Ir-Zn-Al compound Ir₂ZnAl [No. 123]; r2SCAN meta-GGA; V/N: 13 Å3/atom
WSSe [No. 164]; DFT-LDA; calculated lowest direct bandgap: 1.761 eV; vs measured: WSSe (alloy, P63/mmc): optical gap = 1.77 eV (1 layer, micro-photoluminescence peak)
nickel vanadium oxide NiV₃O₈ [No. 1]; r2SCAN+U and HSE06 (remark: signs depend on the cell's orientation); piezoelectric charge constant (d11): -1.2 pC/N; piezoelectric charge constant (d12): -0.1 pC/N; piezoelectric charge constant (d13): 2.9 pC/N; piezoelectric charge constant (d14): 0.7 pC/N; piezoelectric charge constant (d15): -3.2 pC/N; piezoelectric charge constant (d16): -4.3 pC/N
Sr-Ag-Bi compound Sr₂AgBi [No. 123], P4/mmm ordering, 67% unlike pairs; WC (remark: doubtful: it includes the strain energy of another functional's geometry); E − E(Fm3̄m ordering): 60.76 meV per atom
La-Pt-Ga compound LaPt₃Ga₂ [No. 191], (112̄1) face; r2SCAN meta-GGA; specific surface energy: 1.2 J m⁻²
yttrium aluminum garnet (YAG), Mg on the Y site (Mg_{Y}); r2SCAN with HSE06 band edges (remark: further charges may be stable); zero-phonon transition energy for electron capture by the q = 0 defect: 4.63 eV; Franck–Condon relaxation energy on electron trapping by the 0 charge state: 1.36 eV; average phonon energy for electron capture in charge state 0: 65 meV; lower limit of the Huang-Rhys parameter for electron capture at q = 0: 21.0; classical electron capture barrier for charge state 0: 1.95 eV; vertical emission energy for radiative electron capture by the 0 state: 3.26 eV
strontium zinc oxide (SrZnO₂) [No. 33]; r2SCAN meta-GGA (remark: signs depend on the cell's orientation); linear EO (Pockels) coefficient r33: -2.08 pm/V; linear EO (Pockels) coefficient r13: 1.34 pm/V; linear EO (Pockels) coefficient r51: 1.03 pm/V; linear EO (Pockels) coefficient r23: 0.85 pm/V; linear EO (Pockels) coefficient r42: 0.82 pm/V
CoFeSe3 [P21/m]; r2SCAN+rVV10; net magnetic moment μ: 0.0 Bohr magnetons per atom
Mg-Ta-Pt compound MgTaPt₂ [No. 123]; r2SCAN+SOC; calculated band gap: 0.0 eV
lanthanum iridium palladium silicide La₂IrPdSi₄ [No. 38]; r2SCAN meta-GGA; ρλ product along the least favorable axis: 55.0 ×10⁻¹⁶ Ω m²
TaSbO4 [Pna21]; r2SCAN meta-GGA; average QTAIM charge of Ta: 3.05 e; average QTAIM charge of Sb: 2.04 e; average QTAIM charge of O: -1.27 e
CsBaHgBi [F-43m]; HSE06 hybrid DFT; V/N: 42 Å3/atom
Ti-Pd-In-Bi compound Ti₂Pd₂InBi [No. 122], (211) face, top layer half a layer of TiIn, then Pd and TiIn; r2SCAN meta-GGA; work function: 4.0 eV
HfGeS [No. 139]; r2SCAN meta-GGA; principal EFG component Vzz at the Hf site: -4.78 ×10²¹ V/m²; Hf quadrupolar asymmetry parameter ηQ: 0.00; absolute value of eQV_zz/h at the hafnium nucleus: 389 MHz; frequency of the uppermost Hf NQR line: 83.5 MHz; principal EFG component Vzz at the Ge site: -12.1 ×10²¹ V/m²; Ge quadrupolar asymmetry parameter ηQ: 0.29
yttrium carbide Y₃C [No. 166], (0001) face; r2SCAN+D4; work function: 3.6 eV
Ba4Cu2Sb3P [Cm]; DFT (PBEsol); softest optical mode frequency at q = 0 (negative if unstable): 52.65 cm⁻¹